DFT results

orthorhombic ordered Sc0.6In0.4N (Immm, no. 71) was studied in DFT (PBEsol), where its unit-cell parameter a equals 3.215 Å, its b equals 4.559 Å, its cell length c equals 15.98 Å, its ρ_calc equals 6.162 g/cc, its nearest-neighbor distance averaged over all atoms equals 2.238 Å and its separation of the closest pair of atoms equals 2.192 Å.
Within DFT (r2SCAN), a B(C) center (site 2 of 3) in rhombohedral Ti8C5 (R-3m, no. 166) (1 out of 10) is found to have a unit-cell parameter a of 6.156 Å, a cell length c of 14.87 Å, an average nearest-neighbor distance at the 6-coordinate dopant site of 2.214 Å and a per-atom volume change ΔV/V_0 of 1.294 %.
Within DFT (PBEsol), SrNiOTe (Cmcm) (at 2 GPa) is found to have a unit-cell parameter a of 4.383 Å, a b of 18.80 Å, a cell length c of 3.846 Å, a ρ_calc of 6.076 g/cc, a nearest-neighbor distance averaged over all atoms of 2.209 Å and a minimum first-shell distance around Sr of 2.539 Å.
trigonal AlBN2 (P3m1, no. 156) was studied in DFT (PBEsol), where its unit-cell parameter a equals 2.851 Å, its cell length c equals 4.669 Å, its ρ_calc equals 3.324 g/cc, its nearest-neighbor distance averaged over all atoms equals 1.641 Å, its minimum first-shell distance around N equals 1.518 Å and its maximum distance from N to its first-shell neighbors equals 1.891 Å.
Within DFT (PBEsol), rhombohedral PbGeCSi (R3m, no. 160) is found to have a unit-cell parameter a of 3.821 Å, a cell length c of 18.72 Å, a ρ_calc of 6.731 g/cc, a nearest-neighbor distance averaged over all atoms of 2.113 Å and a separation of the closest pair of atoms of 1.870 Å.
When unstrained OsO2 (rutile, P42/mnm) is measured, a = 4.5, c = 3.184 Å (Guinier X-ray diffraction) and the density is 11.44 g/cm³ (X-ray density). Within DFT (PBEsol), tetragonal osmium dioxide (P42/mnm, no. 136) (-3% isotropic strain within the (110) plane) is found to have a unit-cell parameter a of 4.426 Å, a cell length c of 3.085 Å, a ρ_calc of 12.23 g/cc, a nearest-neighbor distance averaged over all atoms of 1.916 Å, a minimum first-shell distance around Os of 1.884 Å and a maximum distance from Os to its first-shell neighbors of 1.984 Å.
When V3Si (A15, Pm-3n) at ambient pressure is measured, a = 4.722 Å and the density is 5.7 g/cm³. Within DFT (r2SCAN), A15 trivanadium silicide (Pm-3n, no. 223) (external pressure of 6 GPa) is found to have a unit-cell parameter a of 4.634 Å, a ρ_calc of 6.036 g/cc, a nearest-neighbor distance averaged over all atoms of 2.386 Å, a minimum first-shell distance around V of 2.317 Å, a maximum distance from V to its first-shell neighbors of 2.838 Å and a (V − V_0)/V_0 of -2.742 %.
When NiAs (P63/mmc) is measured, a = 3.619, c = 5.049 Å (NiAs type) and the density is 7.57 g/cm³ (niccolite, 273 K). Within DFT (PBEsol), nickeline (NiAs) (P63/mmc) is found to have a unit-cell parameter a of 3.600 Å, a cell length c of 4.940 Å, a ρ_calc of 8.003 g/cc and a nearest-neighbor distance averaged over all atoms of 2.418 Å.
Experiment gives PtCu (L1_1 (rhombohedral, ordered), R-3m) at ambient pressure a = 2.7, c = 12.9 Å. Experiment gives PtCu (hongshiite, R-3m) at ambient pressure a density of 15.75 g/cm³. L11 PtCu (R-3m) (at 1.5 GPa) was studied in DFT (r2SCAN), where its unit-cell parameter a equals 2.709 Å, its cell length c equals 12.79 Å, its ρ_calc equals 15.85 g/cc, its nearest-neighbor distance averaged over all atoms equals 2.644 Å, its minimum first-shell distance around Cu equals 2.644 Å and its maximum distance from Cu to its first-shell neighbors equals 2.709 Å.
In the lab, CuGaSe2 (chalcopyrite, I-42d) at ambient pressure shows a density of 5.56 g/cm³. In the lab, CuGaSe2 (I-42d) at ambient pressure shows a = 5.619, c = 11.026 Å (293 K, X-ray diffraction). Within DFT (PBEsol), chalcopyrite copper gallium diselenide (external pressure of 4 GPa) is found to have a unit-cell parameter a of 5.484 Å, a cell length c of 10.89 Å, a ρ_calc of 5.904 g/cc, a nearest-neighbor distance averaged over all atoms of 2.356 Å, a minimum first-shell distance around Ga of 2.396 Å and a maximum distance from Ga to its first-shell neighbors of 2.396 Å.
IrRhAl2 (P3m1) was studied in DFT (PBEsol), where its unit-cell parameter a equals 2.807 Å, its cell length c equals 8.397 Å, its ρ_calc equals 10.12 g/cc and its nearest-neighbor distance averaged over all atoms equals 2.496 Å.
When ZnCO3 (R-3c) is measured, a = 4.66, c = 14.99 Å (smithsonite) and the density is 4.42 g/cm³. Within DFT (PBEsol), smithsonite (zinc carbonate) is found to have a unit-cell parameter a of 4.659 Å, a cell length c of 14.89 Å, a ρ_calc of 4.462 g/cc, a nearest-neighbor distance averaged over all atoms of 1.453 Å, a minimum first-shell distance around Zn of 2.104 Å and a maximum distance from Zn to its first-shell neighbors of 2.104 Å.
Measurements on ZnSe (wurtzite, P63mc) at ambient pressure find a = 4 Å (metastable phase) and a density of 5.282 g/cm³ (X-ray density). 2H-zinc selenide (external pressure of 2 GPa) was studied in DFT (PBEsol), where its unit-cell parameter a equals 3.941 Å, its cell length c equals 6.482 Å, its ρ_calc equals 5.500 g/cc, its nearest-neighbor distance averaged over all atoms equals 2.418 Å, its minimum first-shell distance around Zn equals 2.418 Å and its maximum distance from Zn to its first-shell neighbors equals 2.422 Å.
tetragonal ordered Cd0.5Zn0.5Se (P-4m2, no. 115) was studied in DFT (r2SCAN), where its unit-cell parameter a equals 4.146 Å, its cell length c equals 5.971 Å, its ρ_calc equals 5.432 g/cc and its nearest-neighbor distance averaged over all atoms equals 2.515 Å.
Measurements on AlN (hexagonal, P63mc) find a = 3.111, c = 4.974 Å (ceramic, after sintering at 4.95 GPa and 1700 C, X-ray diffraction). Measurements on unstrained AlN (point group 6mm, P63mc) find a density of 3.26 g/cm³. Within DFT (PBEsol), aluminum nitride (under uniaxial strain of +1.5% in the [1-100] direction) is found to have a unit-cell parameter a of 3.145 Å, a cell length c of 4.967 Å, a ρ_calc of 3.230 g/cc, a nearest-neighbor distance averaged over all atoms of 1.896 Å, a minimum first-shell distance around Al of 1.896 Å and a maximum distance from Al to its first-shell neighbors of 1.905 Å.
Within PBE+D3(BJ), monoclinic PdTiMoS6 (Cm, no. 8) is found to have a unit-cell parameter a of 11.38 Å, a b of 3.145 Å and a cell length c of 9.625 Å.
PdNiTe4 (P2/m) (-3% biaxial strain in the (001) plane) was studied in PBE+D3(BJ), where its unit-cell parameter a equals 4.921 Å, its b equals 3.812 Å, its cell length c equals 7.058 Å, its ρ_calc equals 8.477 g/cc, its nearest-neighbor distance averaged over all atoms equals 2.592 Å and its minimum first-shell distance around Pd equals 2.688 Å.
tetragonal PZT 50/50 (I4mm, no. 107) was studied in DFT (PBEsol), where its unit-cell parameter a equals 5.669 Å, its cell length c equals 8.297 Å, its ρ_calc equals 8.090 g/cc, its nearest-neighbor distance averaged over all atoms equals 2.051 Å and its mean separation ⟨d⟩ between lead and its 8 closest neighbors equals 2.704 Å.
Measurements on ZrAg (P4/nmm) find a = 3.471, c = 6.603 Å (B11). B11 ZrAg (P4/nmm) was studied in DFT (PBEsol), where its unit-cell parameter a equals 3.445 Å, its cell length c equals 6.530 Å, its ρ_calc equals 8.532 g/cc and its nearest-neighbor distance averaged over all atoms equals 2.877 Å.
A Ga(Zn) center in ilmenite zinc metastannate (1 out of 8) was studied in DFT (PBEsol), where its unit-cell parameter a equals 5.329 Å, its cell length c equals 14.03 Å, its average nearest-neighbor distance at the 6-coordinate dopant site equals 2.060 Å and its per-atom volume change ΔV/V_0 equals 0.453 %.
Within DFT (PBEsol), trigonal GaBP2 (P3m1, no. 156) (+2% isotropic strain within the (0001) plane) is found to have a unit-cell parameter a of 3.557 Å, a cell length c of 5.877 Å, a ρ_calc of 3.675 g/cc, a nearest-neighbor distance averaged over all atoms of 2.090 Å, a minimum first-shell distance around Ga of 2.266 Å and a maximum distance from Ga to its first-shell neighbors of 2.338 Å.
Within DFT (PBEsol), a S(P) center (next to 4 Al) in trigonal InAl2P2As (P3m1, no. 156) (1 out of 8) is found to have a unit-cell parameter a of 4.016 Å, a cell length c of 9.763 Å, an average nearest-neighbor distance at the 4-coordinate dopant site of 2.461 Å and a per-atom volume change ΔV/V_0 of -0.390 %.
Within DFT (PBE), a Zn(Al) center (site 4 of 5) in monoclinic CdAl7 (P2/m, no. 10) (doped with 7.14% zinc) is found to have a unit-cell parameter a of 4.991 Å, a b of 2.873 Å, a cell length c of 9.877 Å, an average nearest-neighbor distance at the 12-coordinate dopant site of 2.886 Å and a per-atom volume change ΔV/V_0 of -0.230 %.
rhombohedral ordered Ga0.5Al0.5N (R3m, no. 160) was studied in DFT (PBEsol), where its unit-cell parameter a equals 3.140 Å, its cell length c equals 15.38 Å, its ρ_calc equals 4.730 g/cc, its nearest-neighbor distance averaged over all atoms equals 1.906 Å, its minimum first-shell distance around Al equals 1.889 Å and its maximum distance from Al to its first-shell neighbors equals 1.909 Å.
As measured, FeAs2 (Pnnm) has a = 5.291, b = 5.987, c = 2.88 Å (powder XRD, on the paper's own axes). As measured, FeAs2 (loellingite, Pnnm) at ambient pressure has a density of 7.4 g/cm³. Within DFT (PBEsol), loellingite iron diarsenide (external pressure of 5 GPa) is found to have a unit-cell parameter a of 5.211 Å, a b of 5.860 Å, a cell length c of 2.806 Å, a ρ_calc of 7.974 g/cc, a nearest-neighbor distance averaged over all atoms of 2.305 Å and a minimum first-shell distance around Fe of 2.305 Å.
trigonal BeCdSSe (P3m1, no. 156) (-3.6% isotropic strain within the (0001) plane) was studied in DFT (PBEsol), where its unit-cell parameter a equals 3.661 Å, its cell length c equals 6.705 Å, its ρ_calc equals 4.959 g/cc, its nearest-neighbor distance averaged over all atoms equals 2.262 Å, its minimum first-shell distance around Be equals 2.189 Å and its maximum distance from Be to its first-shell neighbors equals 2.202 Å.
Within r2SCAN+rVV10, a F(O) center (site 2 of 3) in molybdenum(VI) oxide-II (P21/m, no. 11) (doped with 8.33% fluorine) is found to have a unit-cell parameter a of 3.717 Å, a b of 3.819 Å, a cell length c of 7.170 Å, an average nearest-neighbor distance at the 2-coordinate dopant site of 2.059 Å and a per-atom volume change ΔV/V_0 of -0.545 %.
trigonal ordered Ga0.5Al0.5P (P3m1, no. 156) (under uniaxial strain of -1% in the [0001] direction) was studied in DFT (PBEsol), where its unit-cell parameter a equals 3.855 Å, its cell length c equals 6.270 Å, its ρ_calc equals 3.265 g/cc, its nearest-neighbor distance averaged over all atoms equals 2.355 Å, its minimum first-shell distance around Ga equals 2.353 Å and its maximum distance from Ga to its first-shell neighbors equals 2.359 Å.
In experiments on W (Im-3m), a = 3.16 Å (powder, Debye-Scherrer X-ray diffraction) and the density is 19.1 g/cm³ (bcc). tungsten was studied in DFT (PBEsol), where its unit-cell parameter a equals 3.152 Å, its ρ_calc equals 19.49 g/cc, its nearest-neighbor distance averaged over all atoms equals 2.730 Å and its mean separation ⟨d⟩ between tungsten and its 8 closest neighbors equals 2.730 Å.
Experimentally, Nb (Im-3m) has a = 3.301 Å (cubic) and a density of 8.57 g/cm³ (bc cubic, 293 K). niobium was studied in DFT (PBEsol), where its unit-cell parameter a equals 3.274 Å, its ρ_calc equals 8.791 g/cc, its nearest-neighbor distance averaged over all atoms equals 2.836 Å and its mean separation ⟨d⟩ between niobium and its 8 closest neighbors equals 2.836 Å.
As measured, CsI (Pm-3m) has a = 4.562 Å (CsCl structure, x-ray diffraction) and a density of 4.51 g/cm³ (cubic, 298 K). CsCl-type CsI (Pm-3m) was studied in DFT (PBEsol), where its unit-cell parameter a equals 4.504 Å, its ρ_calc equals 4.723 g/cc, its nearest-neighbor distance averaged over all atoms equals 3.900 Å and its mean separation ⟨d⟩ between iodine and its 8 closest neighbors equals 3.900 Å.
Zr substituting for Hf in HfTi2N3 (P-3m1) (1 in 4) was studied in DFT (PBE), where its unit-cell parameter a equals 3.095 Å, its cell length c equals 7.497 Å, its average nearest-neighbor distance at the 6-coordinate dopant site equals 2.248 Å and its per-atom volume change ΔV/V_0 equals 0.265 %.